First-principles data

## CrB-type NbB
PBEsol, quasi-harmonic to first order, at constant pressure results
molar heat capacity Cp at 300 K using the PBEsol functional: 37.2 J/(mol K)

## CsTaO2Cl2 [P-62m]
PET-OMAD, quasi-harmonic to first order, at constant pressure (on a structure that the potential relaxed and DFT didn't) results
constant-pressure heat capacity at 300 K from a machine-learning potential: 132.0 J/(mol K)

## CoAl3O6 [R3, rhombohedral]
PBEsol, quasi-harmonic to first order, at constant pressure, with the electrons' part, if any results
molar heat capacity Cp at 300 K using the PBEsol functional: 166 J/(mol K)

## Ti3Nb2Si3C [P63/mcm, hexagonal]
PBEsol, quasi-harmonic to first order, at constant pressure, with the electrons' part, if any results
molar heat capacity Cp at 300 K using the PBEsol functional: 192.6 J/(mol K)

## half-Heusler LuPtSb [F-43m, cubic]
PET-OMAD-S (machine-learned potential) results
average linear thermal expansion coefficient at 300 K: 10.56 ×10⁻⁶ K⁻¹
Grüneisen coefficient at a temperature of 300 K: 1.854
Cp at 300 K: 74.01 J/(mol K)
S at 298.15 K: 122.82 J/(mol K)

## KB3O5 [C2/c, monoclinic]
a learned potential, harmonic, on a structure that the potential relaxed and DFT didn't results
MLIP ratio of the top to the bottom of the first phonon gap (1 if gapless): 1.02
zero-point vibrational energy (ZPVE) from a machine-learning interatomic potential: 118.5 meV per atom
S_vib (298 K, MLIP): 130.5 J/(mol K)
lab value: K2B6O10 (phase not stated): standard entropy = 251 J/(mol K)

## KCo4(PO4)3 [Pnnm, orthorhombic]
harmonic phonons (r2SCAN+U, with PBEsol+U's Born charges) results
vibrational contribution to the entropy at T = 298 K from r2SCAN with a Hubbard U correction: 376 J/(mol K)
minimum phonon frequency over cell-doubling q-points calculated with r2SCAN+U (negative values indicate imaginary modes): 29 1/cm
r2SCAN+U top-to-bottom frequency ratio of the first phonon gap (1 if gapless): 1.04
highest Γ-point phonon frequency without LO-TO splitting (r2SCAN+U): 1201 1/cm
wavenumber of the largest imaginary mode at the r²SCAN+U level (written as negative, 0 if absent): 0 1/cm
lowest optical phonon frequency at Γ from r2SCAN+U (negative if imaginary): 47 1/cm

## GaBP2 [P-4m2, tetragonal]
DFT (PBEsol) results
frequency of the lowest Γ-point optical mode (negative values denote imaginary frequencies): 162.7 1/cm
average linear thermal expansion coefficient at 300 K: 4.239 ×10⁻⁶ K⁻¹
in-plane (⊥ c) coefficient of linear thermal expansion at 300 K: 3.962 ×10⁻⁶ K⁻¹
linear thermal expansion coefficient parallel to the c axis at 300 K: 4.795 ×10⁻⁶ K⁻¹
Grüneisen coefficient at a temperature of 300 K: 0.724
Cp at 300 K: 76.64 J/(mol K)

## BaCu2O2 [I41/amd, tetragonal]
PBEsol, harmonic results
phonon entropy at 298 K calculated with the PBEsol functional: 163.0 J/(mol K)
lowest cell-doubling zone-boundary phonon frequency from PBEsol (imaginary frequencies given as negative): 38 1/cm
ω_max(Γ) (PBEsol, no NAC): 610 1/cm
average phonon wavenumber in GGA-PBEsol: 239 1/cm
PBEsol zero-point energy: 44.4 meV per atom
ratio of upper to lower edge frequency of the lowest phonon band gap (PBEsol, 1 if no gap): 1.67

## LuBe5 [P6/mmm, hexagonal], element: Lu
PBEsol, harmonic results
ratio of upper to lower edge frequency of the lowest phonon band gap (PBEsol, 1 if no gap): 1.55
PBEsol zero-point energy: 75.9 meV per atom
phonon entropy at 298 K calculated with the PBEsol functional: 93.0 J/(mol K)
phonon band centre of the Lu sublattice (DFT-PBEsol): 114 1/cm
PBEsol ⟨F⟩ of Lu: 173 N/m
PBEsol rms displacement of Lu along one axis at 0 K: 0.031 Å

## Cs2SeF6 [Fm-3m, cubic], temperature: 300
self-consistent phonons (a learned potential corrected by PBEsol, on DFT's structure as the potential relaxed it when warm) results
vibrational entropy at 300 K (SCPH, PBEsol-corrected ML potential): 342.9 J/(mol K)
dynamical stabilization temperature (SCPH, PBEsol-corrected potential): 0.0 K

## cubic CaF2, pressure: 8 GPa
DFT (PBEsol) results
frequency of the lowest Γ-point optical mode (negative values denote imaginary frequencies): 304.2 1/cm
average linear thermal expansion coefficient at 300 K: 12.21 ×10⁻⁶ K⁻¹
Grüneisen coefficient at a temperature of 300 K: 1.564
Cp at 300 K: 64.47 J/(mol K)
S at 298.15 K: 61.29 J/(mol K)
lab value: CaF2 (Fm-3m) at ambient pressure: heat capacity = 68.7 J/(mol K); CaF2 (fluorite, Fm-3m) at ambient pressure: linear thermal expansion coefficient = 19.5 10⁻⁶/K (273 to 373 K), Grüneisen parameter = 1.825 (298 K, pulse ultrasonic), standard entropy = 68.87 J/(mol K) (298 K)

## K3ScB2O6 [Pnnm, orthorhombic]
a learned potential, quasi-harmonic to first order, at constant pressure, on a structure that the potential relaxed and DFT didn't results
constant-pressure heat capacity at 300 K from a machine-learning potential: 212 J/(mol K)

## Ni3Be2Zn [P4/mmm, tetragonal]
PBEsol, harmonic results
ratio of upper to lower edge frequency of the lowest phonon band gap (PBEsol, 1 if no gap): 1.76
PBEsol zero-point energy: 54.7 meV per atom
phonon entropy at 298 K calculated with the PBEsol functional: 131.4 J/(mol K)

## CsAl3F10 [Immm, orthorhombic], temperature: 300
self-consistent phonons (a learned potential corrected by r2SCAN+rVV10, on DFT's structure as the potential relaxed it when warm) results
lowest static phonon frequency in the supercell at 300 K (SCPH, r2SCAN-corrected potential): 36 1/cm
lowest static optical phonon frequency at Γ (SCPH, r²SCAN-corrected potential, 300 K): 40 1/cm
SCPH anharmonicity parameter σ at T = 300 K with quantum nuclear motion, using an interatomic potential corrected to the r2SCAN level: 0.23
V(300 K) from SCPH with an ML potential corrected to r²SCAN: 13.11 Å^3/atom
vibrational contribution to the free energy at 300 K by SCPH with an interatomic potential corrected to the r2SCAN level: 35.9 meV per atom
vibrational entropy at 300 K by SCPH in a potential corrected to r2SCAN: 284 J/(mol K)

## Si4O5(PO4)2 [P-1]
PBEsol, harmonic, at constant volume results
isochoric heat capacity at T = 298 K from harmonic lattice dynamics (DFT-PBEsol): 283 J/(mol K)

## 211 MAX phase Nb2AlC, element: Nb
PBEsol, harmonic results
ratio of upper to lower edge frequency of the lowest phonon band gap (PBEsol, 1 if no gap): 1.13
PBEsol zero-point energy: 60.3 meV per atom
phonon entropy at 298 K calculated with the PBEsol functional: 82.4 J/(mol K)
isochoric heat capacity at T = 298 K from harmonic lattice dynamics (DFT-PBEsol): 79.6 J/(mol K)
phonon band centre of the Nb sublattice (DFT-PBEsol): 217 1/cm
PBEsol rms displacement of Nb along one axis at 298 K: 0.052 Å
lab value: heat capacity = 86 J/(mol K) (ceramic, 298 K)

## KCdAs [P4/nmm]
DFT (PBEsol) results
S at 298.15 K: 127.71 J/(mol K)

## Co5S8 [F-43m, cubic], double counting: fixed, kelvin: 600
PBEsol+DMFT at 600 K with a fixed double counting results
DMFT magnetic-ion character of the band-edge states (lesser of the two edge values, 0 if there is no gap or a broad band defines it): 0.0 %
electronic heat capacity coefficient by DMFT: 36 mJ/(mol K²)

## PaHfTc2 [Fm-3m]
PBEsol, quasi-harmonic to first order, at constant pressure results
molar heat capacity Cp at 300 K using the PBEsol functional: 100.4 J/(mol K)

## Sc2InN3 [I4/mmm]
DFT (PBEsol) results
frequency of the lowest Γ-point optical mode (negative values denote imaginary frequencies): 133.7 1/cm
average linear thermal expansion coefficient at 300 K: 8.743 ×10⁻⁶ K⁻¹
in-plane (⊥ c) coefficient of linear thermal expansion at 300 K: 9.091 ×10⁻⁶ K⁻¹
linear thermal expansion coefficient parallel to the c axis at 300 K: 8.046 ×10⁻⁶ K⁻¹
Grüneisen coefficient at a temperature of 300 K: 1.861
Cp at 300 K: 120.42 J/(mol K)

## Na2Pd2O3 [P-1, triclinic], element: Pd
PET-MAD, harmonic (on a structure that the potential relaxed and DFT didn't) results
MLIP ratio of the top to the bottom of the first phonon gap (1 if gapless): 1.12
zero-point vibrational energy (ZPVE) from a machine-learning interatomic potential: 57.0 meV per atom
S_vib (298 K, MLIP): 154.0 J/(mol K)
harmonic phonon heat capacity at 298 K calculated with a machine-learned potential: 142.1 J/(mol K)
Pd-projected average phonon frequency ⟨ω⟩ (ML potential): 196 1/cm
one-dimensional root-mean-square displacement of palladium at 298 K (MLIP): 0.071 Å

## cubic ZnTe
PET-OMAD-S (machine-learned potential) results
average linear thermal expansion coefficient at 300 K: 8.543 ×10⁻⁶ K⁻¹
Grüneisen coefficient at a temperature of 300 K: 0.883
Cp at 300 K: 48.36 J/(mol K)
S at 298.15 K: 81.58 J/(mol K)
lab value: linear thermal expansion coefficient = 8.2 10⁻⁶/K (300 K), Grüneisen parameter = 0.07 (zincblende, low-temperature limit, from thermal expansion), heat capacity = 51 J/(mol K) (cubic, 300 K), standard entropy = 78.2 J/(mol K) (298 K)

## rock-salt KBr [Fm-3m, cubic]
DFT (LDA) results
average linear thermal expansion coefficient at 300 K: 31.69 ×10⁻⁶ K⁻¹
Grüneisen coefficient at a temperature of 300 K: 1.549
Cp at 300 K: 51.00 J/(mol K)
S at 298.15 K: 91.36 J/(mol K)
lab value: linear thermal expansion coefficient = 43 10⁻⁶/K (cubic, single crystal), Grüneisen parameter = 1.43 (adiabatic decompression), heat capacity = 52.3 J/(mol K) (300 K), standard entropy = 95.9 J/(mol K) (298 K)